DFT results

Compound; Space group; lab value; Theory; Result
Heusler SnMnPd2; -; volume = 16.25 Å³/atom (diffraction); DFT (PBEsol); volume 16 Å³/atom
Rh2MnSc; #123; -; r2SCAN meta-GGA; mean interband ε2 from 800 to 2500 nm 32
L10 VIr; P4/mmm; -; HSEsol; lowest optical phonon at the zone centre (negative if imaginary) 185.9 cm⁻¹
AlZnPtRu; #216; -; r2SCAN meta-GGA; energy of formation -0.7 eV/atom